Simulation summary

kagome-staircase Ni3O8V2 by optB86b-vdW => lattice constant a 5.863 Å, lattice constant b 11.388 Å, lattice constant c 8.177 Å [experimental value: a = 5.934, b = 11.383, c = 8.238 Å (299 K, diffraction, on the paper's own axes)]
O8Sn3Ti in Immm, -2% (001) biaxial strain by HSE06 => lattice constant a 6.151 Å, lattice constant b 6.527 Å, lattice constant c 6.728 Å, density 6.541 g/cm³, mean distance to the nearest neighbour 1.968 Å, shortest distance from Ti to its first shell of neighbours 1.949 Å
AgCaSi2Zn in F222, ordered, space group I-4m2 by r²SCAN => lattice constant a 5.914 Å, lattice constant b 5.921 Å, lattice constant c 10.50 Å, density 4.867 g/cm³, mean distance to the nearest neighbour 2.583 Å
BaMn2Sb2 in I4/mmm by r2SCAN+D4 => lattice constant a 4.401 Å, lattice constant c 14.309 Å [experimental value: a = 4.397, c = 14.33 Å (tetragonal ThCr2Si2-type, single crystal, 300 K, single-crystal XRD)]
Sr2GeO4 in I4/mmm by HSE06 => lattice constant a 3.836 Å, lattice constant c 12.34 Å, density 5.703 g/cm³, mean distance to the nearest neighbour 2.073 Å, mean distance from Ge to its 6 nearest neighbours 1.909 Å
AgMnS4Ti in Imma, +3% (001) biaxial strain by r²SCAN => lattice constant a 7.284 Å, lattice constant b 7.403 Å, lattice constant c 10.14 Å, density 4.117 g/cm³, mean distance to the nearest neighbour 2.436 Å, shortest distance from Mn to its first shell of neighbours 2.447 Å
Ga3AlAs4 in R3m, Pb substituting for Al (site 2 of 2), 1 in 6 by r²SCAN => lattice constant a 4.035 Å, lattice constant c 79.08 Å, mean distance from the doped site to its 4 nearest neighbours 2.748 Å, change in volume per atom 1.963 %
B3Ca5FO9 in Cm by PBE0 => lattice constant a 8.134 Å, lattice constant b 16.081 Å, lattice constant c 3.543 Å, cell angle β 100.79 degrees [experimental value: a = 8.129, b = 16.051, c = 3.539 Å (diffraction structure determination, on the paper's own axes)]
Te4Tl4Zr in P-1 by r²SCAN => lattice constant a 4.351 Å, lattice constant b 7.811 Å, lattice constant c 9.955 Å, density 7.528 g/cm³, mean distance to the nearest neighbour 3.042 Å, mean distance from Tl to its 4 nearest neighbours 3.323 Å
Al3Co6NbTi2 in Pmm2, Mg-for-Ti substitution (Mg(Ti)) (next to 4 Al and 8 Co), 1-in-8 replacement by r²SCAN => lattice constant a 3.797 Å, lattice constant b 3.920 Å, lattice constant c 10.05 Å, mean distance from the doped site to its 12 nearest neighbours 2.599 Å, change in volume per atom -0.026 %
C2SbSc3 in P63/mmc by r²SCAN => lattice constant a 3.358 Å, lattice constant c 20.34 Å
Nb5W4 in I4/mmm, -1.5% (001) biaxial strain by r²SCAN => lattice constant a 9.584 Å, lattice constant c 3.275 Å, density 13.25 g/cm³, mean distance to the nearest neighbour 2.763 Å, shortest distance from Nb to its first shell of neighbours 2.766 Å, longest distance from Nb to its first shell of neighbours 3.279 Å
I in C2 by r2SCAN+D3(BJ) => lattice constant a 7.829 Å, lattice constant b 4.520 Å, lattice constant c 14.77 Å
Co2Ge2Sr in Fmmm by r²SCAN => lattice constant a 5.639 Å, lattice constant b 5.641 Å, lattice constant c 10.98 Å, density 6.672 g/cm³, mean distance to the nearest neighbour 2.497 Å, mean distance from Sr to its 16 nearest neighbours 3.310 Å
Cs2Sb in Pnma by PBE (remark: it relaxed far from the starting structure) => lattice constant a 16.711 Å, lattice constant b 6.604 Å, lattice constant c 11.155 Å [experimental value: a = 15.985, b = 6.319, c = 10.995 Å (diffraction, on the paper's own axes)]
CrRu2Ir6 in C2/m, -0.8% biaxial strain in the (001) plane by r²SCAN => lattice constant a 13.94 Å, lattice constant b 2.685 Å, lattice constant c 6.745 Å, density 19.05 g/cm³, mean distance to the nearest neighbour 2.625 Å, shortest distance from Ru to its first shell of neighbours 2.607 Å
YPtSb in F-43m by revPBE => lattice constant a 6.655 Å [experimental value: a = 6.538 Å (polycrystal, powder X-ray diffraction at room temperature)]
C6MoSi4Ti in Pmm2 by r²SCAN => lattice constant a 3.133 Å, lattice constant b 3.137 Å, lattice constant c 13.69 Å, density 4.052 g/cm³, mean distance to the nearest neighbour 1.915 Å
MAX-phase CGeV2 by r2SCAN+D4 => lattice constant a 2.992 Å, lattice constant c 12.004 Å [experimental value: a = 3, c = 12.25 Å (MAX phase)]
Cu3LiS4Ti in P-43m by r²SCAN => lattice constant a 5.482 Å [experimental value: a = 5.506 Å (single crystal, 293 K, single-crystal X-ray diffraction)]
Ge3SiSn2 in Imm2 by r²SCAN => lattice constant a 4.164 Å, lattice constant b 4.206 Å, lattice constant c 17.94 Å, density 5.109 g/cm³, mean distance to the nearest neighbour 2.524 Å
Ba2In2Se5 in Pbca by revPBE => lattice constant a 12.666 Å, lattice constant b 14.090 Å, lattice constant c 13.610 Å [experimental value: a = 12.225, b = 13.657, c = 13.182 Å (diffraction, on the paper's own axes)]
Cr3Hf2Mn in R-3m, Ta-for-Hf substitution (Ta(Hf)), 1-in-8 replacement by r²SCAN => lattice constant a 4.946 Å, lattice constant c 12.12 Å, mean distance from the doped site to its 16 nearest neighbours 2.920 Å, change in volume per atom -0.881 %
PdSiZr in Pnma, Bi-for-Zr substitution (Bi(Zr)), 1-in-8 replacement by r²SCAN => lattice constant a 6.663 Å, lattice constant b 3.953 Å, lattice constant c 7.657 Å, mean distance from the doped site to its 15 nearest neighbours 3.139 Å, change in volume per atom 2.409 %